In experiments on Al2LaGe2 (P-3m1), the band gap is 0 eV (a metal, no gap). According to mTASK, Al₂LaGe₂ (space group P3̄m1) has a theoretical energy band gap of 0.0 eV.
According to r²SCAN+rVV10, BaSb₂F₁₂ (space group P1̄) has a theoretical energy band gap of 5.9 eV.
At the DFT-PBEsol level, pyrochlore Pt₂Lu₂O₇ (-2.4% (111) biaxial strain) shows a theoretical energy band gap of 1.5 eV.
According to DFT-r2SCAN, Fe₄ReV (space group F4̄3m) (+1% (001) biaxial strain) (remark: doubtful) has a theoretical energy band gap of 0.0 eV.